1. BaMnAsF (No. 129): DFT-r2SCAN shortest Mn–As bond length 2.58 Å, shortest Ba–F bond length 2.63 Å
2. NaNpTe2O8 (P-1): DFT-r2SCAN atomic volume 15.7 Å3/atom
3. ordered SrIn0.2Ga0.8 (No. 123): DFT-r2SCAN In 5s orbital occupancy per atom 1.6, occupied In 5s band center relative to the Fermi level -5.16 eV, In 5p orbital occupancy per atom 2.6, occupied In 5p band center relative to the Fermi level -1.28 eV, Ga 4s orbital occupancy per atom 1.7, occupied Ga 4s band center relative to the Fermi level -5.75 eV
4. Ba3SiO5 (No. 140): r2SCAN0 atomic volume 16.5 Å3/atom; vs lab value: volume 16.62 Å³/atom (diffraction)